Laboratory data

Experiments find that MgCr2O4 (cubic spinel, Fd-3m, Z = 8, 20 K, synchrotron x-ray powder diffraction) has a unit cell volume of 575.8 Å³.